{"compound": "hexagonal LaAg₂Zn₃", "space_group": "P6/mmm", "method": "r²SCAN", "unscreened plasma energy of free electrons [eV]": 5.10, "least unscreened plasma energy over polarisations [eV]": 5.00, "lowest plasmon [eV]": 11.27, "plasmonic quality −ε1/ε2 at 633 nm": 0.33, "sunlight absorbed by an opaque piece [%]": 34, "daylight through a 10 nm film [%]": 27}
{"compound": "orthorhombic Ba₄PdSi₃", "space_group": "Pmm2", "method": "r²SCAN", "absorption of a small sphere in water (400 to 700 nm) [μm²/μm³]": 17, "absorption of a small sphere in water (700 to 1350 nm) [μm²/μm³]": 6.4}
{"compound": "hexagonal LaRuZn", "space_group": "P6̄2m", "method": "r²SCAN", "unscreened plasma energy of free electrons [eV]": 2.64, "least unscreened plasma energy over polarisations [eV]": 2.09, "lowest plasmon [eV]": 13.01, "plasmonic quality −ε1/ε2 at 633 nm": 0.32, "sunlight absorbed by an opaque piece [%]": 35, "daylight through a 10 nm film [%]": 17}
{"compound": "Ta₂AlC MAX phase", "method": "r²SCAN", "thermal expansion at 300 K (a) [ppm/K]": 6.1, "thermal expansion at 300 K (b) [ppm/K]": 6.1, "thermal expansion at 300 K (c) [ppm/K]": 6.0, "observed": "linear thermal expansion coefficient 9.2 10⁻⁶/K (powder, in the basal plane, 298 to 1073 K, high-temperature X-ray diffraction), linear thermal expansion coefficient 6.4 10⁻⁶/K (along c, high-temperature diffraction)"}
{"compound": "ordered Hf₀.₅Zr₀.₅O₂", "space_group": "Cmmm", "system": "Hfᵢ, Δμ at the growth limit of lowest defect ΔH_f", "method": "r2SCAN with HSE06 band edges", "remark": "further charges may be stable", "formation energy with Fermi level at valence band top (charge +4) [eV]": -12.57, "formation energy with Fermi level at valence band top (charge +3) [eV]": -8.73, "formation energy with Fermi level at valence band top (charge +2) [eV]": -4.92}
{"compound": "Na3BO3", "space_group": "P21/c", "system": "electrons", "method": "HSE06 + spin-orbit coupling", "Seebeck coefficient at 300 K (doping 1e+18 per cm³) [μV/K]": -408, "Seebeck coefficient at 300 K (doping 1e+19 per cm³) [μV/K]": -217, "Seebeck coefficient at 300 K (doping 1e+20 per cm³) [μV/K]": -70}
{"compound": "orthorhombic Ni₃(PO₄)₂", "space_group": "Cmce", "method": "r2SCAN+U", "energy of formation [eV/atom]": -1.97}
{"compound": "TiNi4Ga", "space_group": "C2/m", "method": "r²SCAN", "interband ε2 (3 eV)": 20, "interband ε2 (5 eV)": 8.0}
{"compound": "orthorhombic CsGaP₂", "space_group": "Cmme", "method": "strained cells' stresses (r2SCAN)", "longitudinal modulus, as AMSET was given it [GPa]": 52}
{"compound": "InGa3Al3N7", "space_group": "R3m", "method": "r²SCAN", "hole mass (harmonic mean over directions) [m_e]": 0.674}
{"compound": "InSn2Te4", "space_group": "I-42d", "method": "r2SCAN+rVV10", "mean Bader basin volume (In) [Å³]": 23.1, "mean Bader basin volume (Sn) [Å³]": 23.8, "mean Bader basin volume (Te) [Å³]": 41.5}
{"compound": "tetragonal Cs₂CaH₄", "space_group": "I4/mmm", "system": "for T = 300 K", "method": "r²SCAN", "frequency below which heat is carried (50%) [cm-1]": 36, "frequency below which heat is carried (90%) [cm-1]": 160}
{"compound": "monoclinic ordered In₀.₄Sc₀.₆N", "space_group": "C2/m", "system": "constrained to the Y₂Sc₃N₅ lattice", "method": "HSE", "lowest optical phonon at the zone centre (negative if imaginary) [cm⁻¹]": 111.9}
{"compound": "orthorhombic Ca₃VN₃", "space_group": "Cmcm", "method": "r²SCAN", "shear modulus [GPa]": 54.7, "Young's modulus [GPa]": 138, "Poisson ratio": 0.26, "density [g/cm³]": 3.20, "hydrostatic bulk modulus [GPa]": 94.4, "universal anisotropy index": 0.05}
{"compound": "trigonal Rh₂Co", "space_group": "P3̄m1", "system": "(101̄0) facet, 9.1 Å thick film", "method": "HSE", "net moment [μB/atom]": 1.02}
{"compound": "orthorhombic AgInZrS₄", "space_group": "Imma", "method": "r²SCAN", "mean electron mass [m_e]": 0.46}
{"compound": "KZn4P3", "space_group": "R-3m", "system": "zinc on the potassium site, in the growth that favours it most", "method": "r2SCAN with HSE06 band edges", "formation energy with Fermi level in mid gap [eV]": 0.94}
{"compound": "monoclinic Ti₇C₂N₅", "space_group": "C2/m", "system": "external pressure of 12 GPa", "method": "GFN1-xTB (tight binding)", "volume [Å³/atom]": 9.0}
{"compound": "La3RhGa3Ge2", "space_group": "P-62m", "method": "r²SCAN", "mean Bader charge (La) [e]": 1.40, "mean Bader charge (Rh) [e]": -1.12, "mean Bader charge (Ga) [e]": -0.14, "mean Bader charge (Ge) [e]": -1.33}
{"compound": "tetragonal ScPd₂Cu", "space_group": "P4/mmm", "method": "r²SCAN", "elastic constant C13 [GPa]": 119.3, "elastic constant C33 [GPa]": 215.3, "elastic constant C44 [GPa]": 61.47, "Poisson's ratio (Hill average)": 0.326, "longitudinal speed of sound in a polycrystal [km/s]": 5.086, "transverse speed of sound in a polycrystal [km/s]": 2.586}
{"compound": "tetragonal ordered Ba₀.₃₇₅Sr₀.₆₂₅TiO₃", "space_group": "P4/mmm", "method": "r²SCAN", "energy of formation [eV/atom]": -3.43}
{"compound": "defect chalcopyrite MnGa₂S₄", "method": "PBEsol+DMFT", "largest lasting moment of a d shell in the paramagnet [μB]": 4.802, "largest instantaneous moment of a d shell [μB]": 4.823}
{"compound": "tetragonal Sc₂MgBi", "space_group": "P4/mmm", "method": "r²SCAN", "reflectance (450 nm) [%]": 50, "reflectance (550 nm) [%]": 52, "reflectance (633 nm) [%]": 55, "reflectance (650 nm) [%]": 56}
{"compound": "tetragonal ordered Mg₀.₂Cd₀.₈S", "space_group": "I4̄", "system": "Li_Mg", "method": "DD-RSH-CAM", "transition level above valence band (+1/-1) [eV]": 1.02, "transition level below conduction band (+1/-1) [eV]": 2.24}
{"compound": "Ba2CaB2Te2Se4", "space_group": "P-1", "method": "SevenNet-0+D3(BJ) (machine-learned potential)", "energy of formation [eV/atom]": -1.07}
{"compound": "Ag25Bi3O18", "space_group": "P-3", "method": "r²SCAN", "bulk modulus [GPa]": 87}
{"compound": "V2CrS4Se2", "space_group": "P3m1", "method": "r2SCAN-L", "net moment [μB/atom]": 0.20}
{"compound": "orthorhombic NdBO₃", "space_group": "Pnma", "method": "r²SCAN", "mean Bader basin volume (Nd) [Å³]": 16.0, "mean Bader basin volume (B) [Å³]": 1.4, "mean Bader basin volume (O) [Å³]": 13.8}
{"compound": "hP12-WB₂", "space_group": "P6₃/mmc", "system": "(101̄2) facet", "method": "r²SCAN", "surface energy [J/m2]": 2.44}
{"compound": "cubic K₂LiGaF₆", "space_group": "Fm3̄m", "system": "(100) facet", "method": "r²SCAN", "surface energy [J/m2]": 0.53}
{"compound": "hexagonal Nb₂V₃Si", "space_group": "P6₃/mmc", "method": "derived from r2SCAN and from the RPA on formation and cohesion (on r2SCAN's orbitals)", "disagreement between the RPA's formation energy and the functional's [eV per atom]": 0.038}
{"compound": "tetragonal ZnBeGe₂N₄", "space_group": "I4̄", "system": "C_N, equilibrated with the crystal's decomposition phases", "method": "r2SCAN with HSE06 band edges", "remark": "further charges may be stable", "formation energy with Fermi level at valence band top (charge 0) [eV]": 2.79, "formation energy with Fermi level at valence band top (charge -1) [eV]": 4.40}